DFT results

crystal, space group, case, method, remark, result, expt.
zinc-blende carborundum, -, "Sn-on-C substitution (SnC), in the growth limit that most favours this defect", r²SCAN with HSE06 band edges, -, formation energy at the VBM for charge state +4 6.29 eV; formation energy at the VBM for charge state +3 5.72 eV; formation energy at the VBM for charge state +2 6.04 eV; formation energy at the VBM for charge state +1 6.73 eV; formation energy at the VBM for charge state 0 7.85 eV, -
rhombohedral NiTiO3(0001) with an orthorhombic GeF2(101) overlayer, -, -, r²SCAN+rVV10 with HSE06 band edges, -, valence band offset Ev(GeF2) − Ev(NiTiO3) 0.632 eV; conduction band offset Ec(GeF2) − Ec(NiTiO3) 1.61 eV, -
SrInBF6, "P1, #1", "two-dimensional (2D) nanosheet, 2L", rVV10, -, computed minimum direct energy gap 1.981 eV, -
4H-aluminium nitride, "P6_3mc, #186", evaluated at temperature T = 300 K, r²SCAN, -, median free path of the heat carriers 190 nm; median phonon group velocity (heat-carrying modes) 5.9 km s⁻¹; median relaxation time of heat-carrying phonons 30 ps, -
Fe4HfSi3, "P4/mmm, #123", -, PBEsol, -, formation energy from the elements -0.61 eV atom⁻¹, -
Sr2Au3Sn4Ge, P-4m2, "neutral Sn interstitial, 30-atom cell", PBEsol, -, greatest distance moved by any host atom 1.037 Å, -
TaTe5, "Cmcm, #63", "neutral Te vacancy defect (VTe) (6-fold site), in the tantalum-rich limit, using a cell of 36 atoms", r²SCAN+SOC, doubtful: it includes the strain energy of another functional's geometry, formation energy -0.06 eV, -
Co2Fe3Ti(PO4)6, "R3, #146", -, r²SCAN+U, -, net magnetic moment μ 0.06 μB per atom, -
UCoGa, P-62m, -, r²SCAN, -, mean net atomic charge of U from Bader analysis 1.13 e; mean net atomic charge of Co from Bader analysis -0.86 e; mean net atomic charge of Ga from Bader analysis -0.27 e, -
BaInGa2Sn, "Imm2, #44", -, r²SCAN, -, magnitude of the In quadrupole coupling constant 121 MHz; highest pure quadrupole resonance frequency of indium 19.5 MHz; tin electric field gradient (Vzz) 1.96 ×10²¹ V/m²; (Vxx − Vyy)/Vzz at the Sn site 0.87, -
Zr2Ti, "Cmcm, #63", -, r²SCAN, -, L* 82; a* coordinate in CIELAB color space 0.00; CIELAB b* 0.00; CIELAB chroma C* 0.00, -
Sc2Zn3Ge3, "Pmmm, #47", -, r²SCAN, -, average volume per atom 16.7 Å³ per atom, -
monoclinic Cu2SiS3, "Cc, #9", [001] axis strained uniaxially by +1.2%, HSE06, -, average volume per atom 17.9 Å³ per atom, -
Ta5Mn3, "P4/mmm, #123", -, r²SCAN, -, modulus of elasticity in shear 115 GPa; Young's modulus of elasticity 298 GPa; lateral contraction ratio ν 0.29; crystal density 14.7 g cm⁻³; hydrostatic bulk modulus 240 GPa; universal anisotropy index A^U 0.22, -
Ti2Co4BeSi(103) surface, "I4_1/amd, #141", -, r²SCAN, -, specific surface energy 2.71 J/m2, -
Ca2Pt7Al12, "P-6, #174", -, r²SCAN, -, modulus of elasticity in shear 47.4 GPa; Young's modulus of elasticity 127 GPa; lateral contraction ratio ν 0.34; crystal density 8.30 g cm⁻³; hydrostatic bulk modulus 128 GPa; universal anisotropy index A^U 0.10, -
C8H6CrO3, "P2_1/c, #14", -, r²SCAN+rVV10, -, energy above the ground-state hull 389 meV/atom; atomization energy per atom 5.17 eV atom⁻¹; crystal density 1.78 g cm⁻³, -
Y2HfAl9, "P4/mmm, #123", -, r²SCAN, -, mean net atomic charge of Y from Bader analysis 1.23 e; mean net atomic charge of Hf from Bader analysis 0.74 e; mean net atomic charge of Al from Bader analysis -0.36 e, -
Na2LiTaS4, "P-42m, #111", [100] axis strained uniaxially by +2%, r²SCAN, -, computed band gap 3.51 eV, -
CaPd(BO3)2, "R-3, #148", -, r²SCAN, -, strongest IR peak position 1206 cm-1; band strength A of the most intense IR absorption 7791 km/mol; total intensity of the IR-active modes 10321 km/mol; wavenumber of the highest-lying longitudinal polar phonon 1336 cm-1, -
carbon dioxide (CO2), "P4_2/mnm, #136", at a pressure of 2 GPa, LDA, -, average volume per atom 10.6 Å³ per atom, "CO2 (Pa-3) at ambient pressure: volume = 14.82 Å³/atom (150 K, diffraction)"
NiBi, Cmcm, "(110) surface, ending in Bi over Ni", r²SCAN, -, "surface relaxation Δz of the outer Bi atoms (relative to the slab center, outward positive) -0.04 Å", -
Sr2Pt2Cd, "Immm, #71", -, r²SCAN, -, average Bader volume of Sr 19.4 Å³; average Bader volume of Pt 30.4 Å³; average Bader volume of Cd 24.9 Å³, -
Cu2HgIn2S5, "Cm, #8", -, r²SCAN with HSE06 band edges, -, p-type limit of EF − EV 0.12 eV; n-type doping limit below the CBM 0.06 eV, -